DFT results

Formula & Symmetry & Case & Theory & Result & measured \\
\hline
TiAu₂Al & Fm-3m & - & PET-OMAD-S (machine-learned potential) & lowest optical phonon at the zone centre (negative if imaginary) 78.46 cm⁻¹; mean linear thermal expansion coefficient at 300 K 14.68 10⁻⁶/K; mean Grüneisen parameter at 300 K 2.577; heat capacity at constant pressure at 300 K 98.40 J/(mol K); entropy at 298.15 K 171.48 J/(mol K) & - \\
Na2HF & P4/mmm & - & PET-OMAD-S (machine-learned potential) & mean linear thermal expansion coefficient at 300 K 34.15 10⁻⁶/K; mean Grüneisen parameter at 300 K 1.298; heat capacity at constant pressure at 300 K 81.44 J/(mol K); entropy at 298.15 K 90.04 J/(mol K) & - \\
yttrium hexaboride (YB6) & Pm-3m & - & r2SCAN, harmonic & ratio of the lowest phonon gap's upper edge to its lower (1 if there is no gap) by r2SCAN 1.52; zero-point energy by r2SCAN 113.0 meV per atom; vibrational entropy at 298 K by r2SCAN 99.4 J/(mol K) & Y0.142857B0.857143 (alloy, Pm-3m): standard entropy 13.5 J/(mol K) (300 K, relaxation and adiabatic calorimetry) \\
Ca₂ZnSi₃ & Imm2 & - & PET-OMAD, harmonic, on a structure that the potential relaxed and DFT didn't & ratio of the lowest phonon gap's upper edge to its lower (1 if there is no gap) by a learned potential 1.11; zero-point energy by a learned potential 39.9 meV per atom; vibrational entropy at 298 K by a learned potential 172.8 J/(mol K) & - \\
half-Heusler LuPtSb & F-43m & - & PBEsol & lowest optical phonon at the zone centre (negative if imaginary) 140.1 cm⁻¹; mean linear thermal expansion coefficient at 300 K 9.217 10⁻⁶/K; mean Grüneisen parameter at 300 K 1.791; heat capacity at constant pressure at 300 K 73.68 J/(mol K); entropy at 298.15 K 120.72 J/(mol K) & - \\
GaAl₂PSb₂ & Cm & - & PET-OMAD-S (machine-learned potential) & lowest optical phonon at the zone centre (negative if imaginary) 59.69 cm⁻¹; mean linear thermal expansion coefficient at 300 K 4.236 10⁻⁶/K; mean Grüneisen parameter at 300 K 0.511; heat capacity at constant pressure at 300 K 135.60 J/(mol K); entropy at 298.15 K 191.04 J/(mol K) & - \\
chalcopyrite copper indium ditelluride (CuInTe2) & - & - & PET-OMAD-S (machine-learned potential) & lowest optical phonon at the zone centre (negative if imaginary) 46.39 cm⁻¹; mean linear thermal expansion coefficient at 300 K 7.561 10⁻⁶/K; mean Grüneisen parameter at 300 K 0.815; heat capacity at constant pressure at 300 K 97.24 J/(mol K); entropy at 298.15 K 175.88 J/(mol K) & linear thermal expansion coefficient 7.1 10⁻⁶/K (chalcopyrite, 300 K), standard entropy 180.8 J/(mol K) (298 K, integrated from measured Cp, low-temperature calorimetry) \\
OsSbP & P2₁/c & element: Sb & a learned potential, harmonic, at constant volume, on a structure that the potential relaxed and DFT didn't & harmonic heat capacity at 298 K by a learned potential 66.9 J/(mol K) & - \\
PtAu & P4/mmm & - & PET-OMAD-S (machine-learned potential) & mean linear thermal expansion coefficient at 300 K 11.25 10⁻⁶/K; mean Grüneisen parameter at 300 K 2.894; heat capacity at constant pressure at 300 K 50.04 J/(mol K); entropy at 298.15 K 85.52 J/(mol K) & - \\
fcc copper (Cu) & - & - & PBEsol & mean linear thermal expansion coefficient at 300 K 14.14 10⁻⁶/K; mean Grüneisen parameter at 300 K 2.033; heat capacity at constant pressure at 300 K 24.24 J/(mol K); entropy at 298.15 K 31.24 J/(mol K) & linear thermal expansion coefficient 16.5 10⁻⁶/K (298 K, CRC Handbook value), Grüneisen parameter 1.99, heat capacity 24.1 J/(mol K) (fcc, 293 K), standard entropy 33.2 J/(mol K) (298 K) \\
scheelite-type barium molybdate(VI) (BaMoO4) & I4₁/a & - & PET-OMAD-S (machine-learned potential) & mean linear thermal expansion coefficient at 300 K 14.08 10⁻⁶/K; mean Grüneisen parameter at 300 K 1.271; heat capacity at constant pressure at 300 K 119.16 J/(mol K); entropy at 298.15 K 153.54 J/(mol K) & linear thermal expansion coefficient 8.53 10⁻⁶/K (powder, 298 to 1273 K, high-temperature X-ray diffraction), heat capacity 118.4 J/(mol K) (298.15 K, low-temperature calorimetry), standard entropy 144.3 J/(mol K) (298 K) \\
AlB2-type scandium diboride (ScB2) & - & - & PBEsol, quasi-harmonic to first order, at constant pressure & heat capacity at constant pressure at 300 K by PBEsol 49.2 J/(mol K) & - \\
Cs2AgYCl6 & Fm-3m & - & PBEsol, harmonic & vibrational entropy at 298 K by PBEsol 487 J/(mol K); lowest phonon among the waves that double the cell (negative if imaginary) by PBEsol 15 cm⁻¹; highest phonon at Γ without the LO shift by PBEsol 295 cm⁻¹; mean phonon frequency by PBEsol 107 cm⁻¹; zero-point energy by PBEsol 19.9 meV per atom; ratio of the lowest phonon gap's upper edge to its lower (1 if there is no gap) by PBEsol 1.5 & - \\
palladium diphosphide (PdP2) & C2/c & - & PET-OMAD, quasi-harmonic to first order, at constant pressure (on a structure that the potential relaxed and DFT didn't) & heat capacity at constant pressure at 300 K by a learned potential 63.9 J/(mol K) & - \\
hcp yttrium (Y) & - & - & PBEsol & lowest optical phonon at the zone centre (negative if imaginary) 89.50 cm⁻¹; mean linear thermal expansion coefficient at 300 K 7.132 10⁻⁶/K; mean Grüneisen parameter at 300 K 0.664; heat capacity at constant pressure at 300 K 25.75 J/(mol K); entropy at 298.15 K 44.48 J/(mol K) & linear thermal expansion coefficient 10.6 10⁻⁶/K (polycrystal, 295 K, CRC Handbook value), Grüneisen parameter 1, heat capacity 26.4 J/(mol K) (hcp, 293 K), standard entropy 10.62 cal/(mol K) (SOL-A, 298 K) \\
CoNiBeSi & F-43m & - & PBEsol, harmonic, at constant volume & harmonic heat capacity at 298 K by PBEsol 83.6 J/(mol K) & - \\
PdAsS & P2₁3 & - & a learned potential, harmonic, on a structure that the potential relaxed and DFT didn't & ratio of the lowest phonon gap's upper edge to its lower (1 if there is no gap) by a learned potential 1.06; zero-point energy by a learned potential 37.1 meV per atom; vibrational entropy at 298 K by a learned potential 88.2 J/(mol K) & - \\
Mg₃V₂B₂O₄ & R-3m & - & r2SCAN, harmonic & ratio of the lowest phonon gap's upper edge to its lower (1 if there is no gap) by r2SCAN 1; zero-point energy by r2SCAN 79.8 meV per atom; vibrational entropy at 298 K by r2SCAN 151 J/(mol K) & - \\
KNaSe & P4/nmm & element: K & a learned potential, harmonic, on a structure that the potential relaxed and DFT didn't & ratio of the lowest phonon gap's upper edge to its lower (1 if there is no gap) by a learned potential 1; zero-point energy by a learned potential 23.8 meV per atom; vibrational entropy at 298 K by a learned potential 118.8 J/(mol K); mean frequency of K's vibrations by a learned potential 104 cm⁻¹; root-mean-square displacement of K along one axis at 298 K by a learned potential 0.156 Å & - \\
Cs₂PdPt₂S₄ & Fmmm & - & r2SCAN+rVV10, harmonic, at constant volume & harmonic heat capacity at 298 K by r2SCAN 207.0 J/(mol K) & - \\
Na3PO4 & Pnma & - & a learned potential, harmonic, on a structure that the potential relaxed and DFT didn't & ratio of the lowest phonon gap's upper edge to its lower (1 if there is no gap) by a learned potential 1.27; zero-point energy by a learned potential 72.8 meV per atom; vibrational entropy at 298 K by a learned potential 175.2 J/(mol K) & Na3PO4 (tetragonal, P-421c): standard entropy 173.8 J/(mol K) (298 K) \\
ThAl2 & P6/mmm & - & r2SCAN, harmonic & ratio of the lowest phonon gap's upper edge to its lower (1 if there is no gap) by r2SCAN 1.36; zero-point energy by r2SCAN 37.9 meV per atom; vibrational entropy at 298 K by r2SCAN 92.4 J/(mol K) & - \\
rutile tin(IV) oxide (SnO2) & P4₂/mnm & under an applied pressure of 1.5 GPa & PBEsol & entropy at 298.15 K 55.80 J/(mol K) & SnO2 (P42/mnm) at ambient pressure: standard entropy 49 J/(mol K) (298 K) \\
ordered Ga₀.₂₅Al₀.₇₅ & Pm-3m & - & PBEsol, quasi-harmonic to first order, at constant pressure & heat capacity at constant pressure at 300 K by PBEsol 24.8 J/(mol K) & - \\
WP & P-6m2 & - & PET-OMAD-S (machine-learned potential) & lowest optical phonon at the zone centre (negative if imaginary) 394.7 cm⁻¹; mean linear thermal expansion coefficient at 300 K 4.855 10⁻⁶/K; thermal expansion coefficient across the c axis at 300 K 2.763 10⁻⁶/K; thermal expansion coefficient along the c axis at 300 K 9.040 10⁻⁶/K; mean Grüneisen parameter at 300 K 1.370; heat capacity at constant pressure at 300 K 42.90 J/(mol K) & - \\
tripotassium antimonide (K3Sb) & P6₃/mmc & temperature: 600 & self-consistent phonons (a learned potential corrected by r2SCAN+rVV10, on DFT's structure as the potential relaxed it when warm) & lowest static frequency in the superlattice at 600 K by SCPH in a potential corrected to r2SCAN 15 cm⁻¹; static frequency of the softest mode that doubles the cell at 600 K by SCPH in a potential corrected to r2SCAN 22 cm⁻¹; static frequency of the lowest optical mode at Γ at 600 K by SCPH in a potential corrected to r2SCAN 35 cm⁻¹; anharmonicity σ at 600 K by SCPH in a potential corrected to r2SCAN+rVV10 0.43; vibrational free energy at 600 K by SCPH in a potential corrected to r2SCAN -259.2 meV per atom; vibrational entropy at 600 K by SCPH in a potential corrected to r2SCAN 266.0 J/(mol K) & - \\
CsBa2Nb4N8 & I4/mmm & - & a learned potential, harmonic, on a structure that the potential relaxed and DFT didn't & ratio of the lowest phonon gap's upper edge to its lower (1 if there is no gap) by a learned potential 1.1; zero-point energy by a learned potential 60.6 meV per atom; vibrational entropy at 298 K by a learned potential 369 J/(mol K) & - \\
Rb₂ZnF₆ & Fm-3m & - & PBEsol, harmonic & ratio of the lowest phonon gap's upper edge to its lower (1 if there is no gap) by PBEsol 1.43; zero-point energy by PBEsol 37.1 meV per atom; vibrational entropy at 298 K by PBEsol 307.8 J/(mol K); harmonic heat capacity at 298 K by PBEsol 202.5 J/(mol K) & - \\
LuCu₂Ga & Fm-3m & - & a learned potential, quasi-harmonic to first order, at constant pressure, on a structure that the potential relaxed and DFT didn't & heat capacity at constant pressure at 300 K by a learned potential 99.6 J/(mol K) & - \\
B1 titanium(IV) carbide (TiC) & - & under an applied pressure of 3 GPa & PBEsol & mean linear thermal expansion coefficient at 300 K 5.110 10⁻⁶/K; mean Grüneisen parameter at 300 K 1.512; heat capacity at constant pressure at 300 K 33.76 J/(mol K); entropy at 298.15 K 23.50 J/(mol K) & TiC (Fm-3m) at ambient pressure: linear thermal expansion coefficient 7.6 10⁻⁶/K (CVD fiber), heat capacity 33.4 J/(mol K) (294.9 K, corrected for impurities); TiC (NaCl type, Fm-3m) at ambient pressure: standard entropy 24 J/(mol K) (298 K) \\
GdCo₂NiB₂ & Cmmm & - & a learned potential, harmonic, at constant volume, on a structure that the potential relaxed and DFT didn't & harmonic heat capacity at 298 K by a learned potential 124.8 J/(mol K) & - \\
Zr₂HgC & P6₃/mmc & - & a learned potential, quasi-harmonic to first order, at constant pressure, on a structure that the potential relaxed and DFT didn't & heat capacity at constant pressure at 300 K by a learned potential 86.0 J/(mol K) & - \\